Simulation summary

At the r²SCAN level, Sc4Mg3Zr (P4/mmm) shows a cell volume per atom of 23.6 Å3/atom. According to r2SCAN+rVV10, Sc5Sb4Te (Immm) has a bulk elastic modulus of 72 GPa. At the PET-MAD-S 1.6 (machine-learned potential) level, orthorhombic Ba6Ca3MgSr2 (Imm2, no. 44) (-0.75% axial strain in the [100] direction) shows an E(ε) − E(0) of 0.118 meV per atom and an applied uniaxial stress (σ > 0 for tension) of -0.085 GPa. According to r²SCAN, cubic IrPY (P2_13, no. 198) has an ε′(633 nm) of 9.6 and an imaginary part of the dielectric constant at a wavelength of 633 nm of 21. According to GW (G0W0@LDA), rhombohedral KNbO3 (R3m) has a calculated min. direct gap of 4.506 eV. According to r2SCAN+SOC, tetragonal Al4Ni15V (P4/mmm, no. 123) has a spin contribution to the magnetization of 0.15 T. At the r²SCAN level, ZnNiOS (P63mc) shows an energy offset ΔE to the next same-spin valence band of 0.00 eV. According to r2SCAN+rVV10, monoclinic Sb2Se4V (C2/m, no. 12) (evaluated at temperature T = 300 K) has a median heat-carrier speed in the most thermally conductive direction of 1.5 km s⁻¹ and a median phonon lifetime (heat-carrying modes, κ_max direction) of 9.4 ps. According to HISS, tetragonal GaHf4Si (I422, no. 97) has a calculated band gap E_g of 0.00 eV. According to r2SCAN+rVV10, monoclinic Cl4HgPb2 (C2/m, no. 12) has a hole mass 13° off the bc-plane normal of 0.23 mₑ, a m_h* (13° from c) of 0.94 mₑ and a m_h* along b of 8.0 mₑ. According to PBE0, triclinic Al8FeO28Si7 (P1, no. 1) (remark: the magnetic order is undecided) has a net magnetization of 0.09 Bohr magnetons per atom. According to rigid-ion Morse (force field), Sr2GeO4 (Ama2) has a cell volume per atom of 16.2 Å3/atom. At the r²SCAN level, hexagonal cesium tetragermanate (Cs2Ge4O9) (P6_3/m, no. 176) shows a m_h (∥ ab) of 8.0 mₑ and a m_h* (∥ c) of 1.7 mₑ. At the r²SCAN level, hexagonal europium perchlorate (Eu(ClO4)3) (P6_3/m, no. 176) shows a pressure derivative of the band gap of 40.5 meV/GPa, a calculated volume deformation potential of the band gap a_V of -1.00 eV, a calculated volume deformation potential of the minimum direct band gap of -1.00 eV, a relative change in magnetic moment per unit volumetric strain, (dM/M)/(dV/V) of 0.16 and a bulk modulus of 24.8 GPa. According to r2SCAN+U, rhombohedral Ag2Br6CeNa (R3, no. 146) has a net magnetization of 0.10 Bohr magnetons per atom. According to PBEsol, a Sb atom occupying a Sn lattice site (site 1 of 4) in tetragonal Sn9SrY2 (P4/mmm, no. 123) (1 out of 18) has a DOS within ~0.4 eV of E_F of 0.499 states/eV per atom. At the HSE06 level, W on In's site in amorphous InGaZnO4 (mean over sites) (remark: this method failed its lab check; a learned potential made the glass; often metastable) shows a (2+/+) level relative to the valence band maximum of 2.89 eV, a (2+/+) level's depth below the conduction band minimum of -0.22 eV, a (3+/+) level relative to the valence band maximum of 2.70 eV and a (3+/+) level's depth below the conduction band minimum of -0.03 eV. At the HSE06 level, trigonal ordered CdTe0.8Se0.2 (P3m1, no. 156) shows a calculated minimum vertical gap between the valence and conduction bands of 1.17 eV. Measurements on CdTe0.8Se0.2 (alloy, F-43m) find a band gap of 1.43 eV (photoluminescence). According to HSE06, a Zn-on-S antisite in wurtzite zinc sulfide has an E_ZPL (hole capture, initial charge +1) of 1.98 eV, a reorganisation energy λ for hole capture by a centre of charge +1 of 0.66 eV, a mean phonon energy E_ph for capture of a hole by the +1 charge state of 22 meV, a Huang–Rhys factor S (lower bound, hole capture, q = +1) of 30.3, a classical barrier for nonradiative hole capture in charge state +1 of 0.66 eV and an emission maximum assuming radiative hole capture by a center of charge +1 of 1.32 eV. According to HSE06, trigonal O8Ti3Tl4 (P-3m1, no. 164) has a calculated minimum vertical gap between the valence and conduction bands of 2.80 eV and a calculated band gap including spin-orbit coupling of 2.67 eV. At the r2SCAN+U level, monoclinic CrF4In (C2/c, no. 15) shows a density-of-states mass of conduction electrons of 3.4 mₑ, an electron effective density of states (Nc) at 300 K of 1.6e+20 cm⁻³, an energy of the next same-spin conduction band above the lowest conduction band of 0.50 eV, a m_h of 0.96 mₑ, a valence-band density-of-states effective mass of 2.0 mₑ and an effective valence band density of states (300 K) of 7.1e+19 cm⁻³. At the r²SCAN level, monoclinic K2O11Sb4 (C2/m, no. 12) (evaluated at temperature T = 300 K) shows a κ_L,a of 0.77 W m-1 K-1, a phonon thermal conductivity along b of 1.1 W m-1 K-1 and a lattice thermal conductivity along the c axis of 1.0 W m-1 K-1. At the r2SCAN with HSE06 band edges level, a Ti atom occupying a Nb lattice site in columbite magnesium niobate shows a zero-phonon line (ZPL) for electron capture at q = 0 of 4.17 eV. According to r2SCAN+rVV10 with HSE06 band edges, P6/mmm MgB2(10-10) on F-43m BAs(110) (remark: this method failed a lab check: a barrier's change between two metals on one substrate) has an electron injection barrier of 1.35 eV and a hole injection barrier of 0.40 eV. At the r2SCAN with HSE06 band edges level, a Ge vacancy defect in monoclinic CaGe2MgO6 (C2/c, no. 15) shows a number of unpaired spins in charge state -4 of 0.00. At the HSE06 level, an Al atom occupying a Ge lattice site in monoclinic GeO4Pd (C2/m, no. 12) shows a (+/0) level relative to the valence band maximum of 0.18 eV, a (+/0) level's depth below the conduction band minimum of 2.93 eV, a (0/-) level relative to the valence band maximum of 1.03 eV and a (0/-) level's depth below the conduction band minimum of 2.08 eV. At the revTPSS level, Ti2InC (P63/mmc) shows a bulk elastic modulus of 140 GPa. Experimentally, it has a bulk modulus of 148 GPa (211 MAX phase, hexagonal, powder, 300 K, high-pressure synchrotron XRD in DAC). According to r2SCAN+SOC, tetragonal Ag2GeTe4Zn (I-4, no. 82) (remark: The undoped crystal's own electrons and holes change the coefficient by 10 μV/K or more up to 10¹⁹ per cm³ at 600 K and up to 10¹⁹ at 900 K, and the second set's often at heavier doping and lower temperature too. Those values, of which some even have their sign reversed, hang on the gap, and on giving electrons and holes the same relaxation time. r2SCAN usually makes a gap too narrow. HSE06 gives these bands a gap of 0.72 eV) has a thermopower S (undoped, T = 300 K) of -230 uV/K, a thermopower S (undoped, T = 600 K) of -93 uV/K and a thermopower S (undoped, T = 900 K) of -36 uV/K. At the r2SCAN+SOC level, positive charge carriers (holes) in rhombohedral CeLi8O6 (R-3, no. 148) shows a largest ratio of power factor to scattering time at 300 K of 19 ×10¹⁰ W/(m K² s), a largest ratio of power factor to scattering time at 600 K of 21 ×10¹⁰ W/(m K² s) and a largest ratio of power factor to scattering time at 900 K of 19 ×10¹⁰ W/(m K² s). At the LDA level, ZrV2S2Se4 (C2/m) shows a net magnetization of 0.17 Bohr magnetons per atom. At the LDA level, rhombohedral Ag3Al4 (R-3m, no. 166) shows a cell volume per atom of 15.8 Å3/atom. At the PBE level, rhombohedral triniobium octabromide (Nb3Br8) (R-3m, no. 166) (remark: the highest polar mode's) shows a TO phonon wavenumber at the Brillouin zone centre of 291 1/cm.